- AgPd6Se8 (space group R-3): r²SCAN ε$_{1}$ at 633 nm -1.4, imaginary part of the relative permittivity at 633 nm 19
- Al (110) on top of MgSiN$_{2}$ (010), coincidence cell 4: r2SCAN+rVV10 with HSE06 band edges (remark: this method failed a lab check: a barrier's change between two metals on one substrate) E$_{c}$ − E$_{F}$ at the interface 2.58 eV, E$_{F}$ − E$_{v}$ at the interface 3.01 eV
- BaPd$_{2}$Sb$_{2}$ (space group #129): r²SCAN theoretical band gap with SOC 0.00 eV
- TiNbMoAl (space group #216): r²SCAN Fermi-level density of states 0.13 per eV per atom
- Rb3LiCr2Br9 (space group P-3m1): r2SCAN+U+rVV10 magnitude of e²qQ/h at the Cr site 18.7 MHz, highest pure quadrupole resonance frequency of chromium 9.35 MHz
- tetragonal YMn2Si2 (space group I4/mmm, tetragonal): PBEsol density of states within about 0.2 eV of the Fermi energy 0.533 states/eV per atom, spin polarization near E$_{F}$ -7.78 %, largest single-site spin moment (m$_{max}$) 1.761 μB; vs experimental value: ordered moment = 2.4 μB (for Mn, 80 K, neutron powder diffraction)
- NiMn4O8 (space group C2/m): r2SCAN+U shear modulus G 61.6 GPa, E 153 GPa, Poisson's ratio ν 0.24, crystal density 4.63 g/cm3, bulk modulus B 88.7 GPa, A$_{U}$ 2.2
- ZrTi$_{2}$ (space group #63): r²SCAN C$_{abs}$/V of a small sphere in water (400–700 nm) 12 μm²/μm³, C$_{abs}$/V of a small sphere in water (700–1350 nm) 3.6 μm²/μm³
- MgTaVO$_{6}$ (space group #102): r²SCAN directionally averaged high-frequency permittivity 6.87
- NiCr$_{2}$V$_{3}$(PO$_{4}$)$_{6}$ (space group #1): r2SCAN+U energy separation between the spin-up and spin-down valence band maxima 0.02 eV, conduction band edge splitting ΔE$_{c}$ between spin channels 0.30 eV
- Cs$_{2}$LaBiSe$_{4}$ (space group #10): r2SCAN+rVV10 formation energy relative to the convex hull 3 meV/atom, atomization energy per atom 3.90 eV per atom, crystal density 5.57 g/cm3, heat of formation with spin-orbit effects included -1.468 eV per atom
- Sr$_{2}$Au$_{4}$ZnIn$_{3}$ (space group #115): r²SCAN In 5p orbital occupancy per atom 2.7, In 5p-band center vs. E$_{F}$ (occupied states) -2.71 eV
- MgGaAsSe (space group #31): PBEsol compression modulus 56 GPa
- PbMgI4 (space group C2/m): r2SCAN + spin-orbit coupling VB spin splitting 0.00 meV, valence-band spin-splitting constant 0.00 eV Å, spin splitting Δ$_{CB}$ 0.00 meV, conduction band spin splitting parameter α$_{c}$ 0.00 eV Å
- wurtzite CdTe (space group #186): HSE06 theoretical VBM–CBM gap 1.56 eV; vs experimental value: CdTe (P63mc): band gap = 1.47 eV (film, UV-Vis absorption)
- ordered NiGe$_{0.25}$Si$_{0.75}$ (space group #11): r²SCAN high-frequency edge of the phonon DOS 402 cm-1, phonon band center 242 cm-1, Debye temperature θ$_{D}$ from the average phonon frequency 464 K, maximum phonon gap 0 cm-1, zero-point vibrational energy 45.0 meV/atom, specific isochoric heat capacity c$_{v}$ at T = 298 K 0.450 J/g·K
- Na2S2O3 (space group P21/c): r2SCAN with HSE06 band edges (remark: only lower bounds) n-type pinning energy below the conduction band minimum 2.23 eV
- NdPdBi (space group F-43m): r2SCAN+rVV10 shifted to the HSE06 gap (remark: 4f levels left out) long-wavelength refractive index 4.33, electronic dielectric constant 18.7, refractive index at a wavelength of 589 nm 4.22, threshold energy for direct absorption of 1 per micrometer 0.79 eV, theoretical energy difference ΔE (absorption onset minus band gap) 0.45 eV, threshold energy for direct absorption of 10 per micrometer 1.33 eV
- Fe$_{4}$Ni$_{3}$ (space group #2): r²SCAN crystal density 8.39 g/cm3
- Mn$_{2}$Co$_{2}$C (space group #123): r²SCAN highest magnetic moment on any atom 3.96 μB, saturation magnetisation μ_0M_s 0.89 T, magnitude of the spin polarisation of the Fermi-level density of states 6 %, lowest energy among non-FM spin configurations, referenced to FM -28 meV per magnetic atom
- CaIn$_{2}$O$_{4}$ (space group #63), T = 600 K: r²SCAN 50% thermal conductivity accumulation frequency at 100 nm grain size 93 cm-1, 90% thermal conductivity accumulation frequency at 100 nm grain size 321 cm-1
- Sc$_{6}$NiSb$_{2}$ (space group #189): r²SCAN Sc 3d PDOS at E$_{F}$ (states/eV/Sc atom) 0.81, Ni 3d PDOS at E$_{F}$ (states/eV/Ni atom) 0.26, Sb 5s PDOS at E$_{F}$ (states/eV/Sb atom) 0.009, Sb 5p PDOS at E$_{F}$ (states/eV/Sb atom) 0.059
- YbNiAl (space group #189): r²SCAN product of resistivity and electron mean free path along the least favourable axis 21.0 ×10⁻¹⁶ Ω m²
- Ac$_{4}$Mg$_{7}$Ge$_{6}$ (space group #12): r²SCAN compression modulus 57 GPa
- Fe3Ga (space group Immm): r²SCAN stiffness matrix element C$_{44}$ 13.3 GPa, stiffness matrix element C$_{55}$ 143 GPa, stiffness matrix element C$_{66}$ 133 GPa
- AgV$_{2}$O$_{6}$ (space group #2), T = 600 K: r²SCAN cutoff frequency for 50% of the phonon heat transport 90 cm-1, cutoff frequency for 90% of the phonon heat transport 448 cm-1
- CdS (space group #160): HSE06 theoretical VBM–CBM gap 2.18 eV; vs experimental value: CdS (P63mc): band gap = 2.5 eV (298 K)
- Zr2V4Si3C3 (space group C2/c): r²SCAN C 2p-band center vs. E$_{F}$ (occupied states) -4.28 eV
- beta-LaB$_{5}$O$_{9}$: r²SCAN stiffness matrix element C$_{46}$ 14.2 GPa
- MgCd7Te8 (space group F-43m), Fe on Mg's site, in the growth that favours it most: r2SCAN+rVV10 with HSE06 band edges ΔE$_{f}$(q = +1) with the Fermi energy at the VBM 0.00 eV, ΔE$_{f}$(q = 0) with the Fermi energy at the VBM 0.48 eV, ΔE$_{f}$(q = -1) with the Fermi energy at the VBM 2.17 eV
- NaZnAsSe$_{3}$ (space group #11): r2SCAN+rVV10 b-axis electron effective mass 0.12 m_0, effective mass m$_{n}$* for electrons 5° away from the a axis 0.65 m_0, m$_{e}$* (5° from c*) 2.1 m_0
- Fe$_{5}$Ir$_{3}$ (space group #65): r²SCAN (remark: metallic, and in good metals electrons carry most of the heat) bulk/shear modulus ratio 2.06, longitudinal acoustic velocity 5.38 km s⁻¹, transverse wave speed c$_{T}$ 2.92 km s⁻¹, mean sound speed 3.26 km s⁻¹, T$_{D}$ 410 K, minimal lattice thermal conductivity (k$_{min}$) 1.1 W m-1 K-1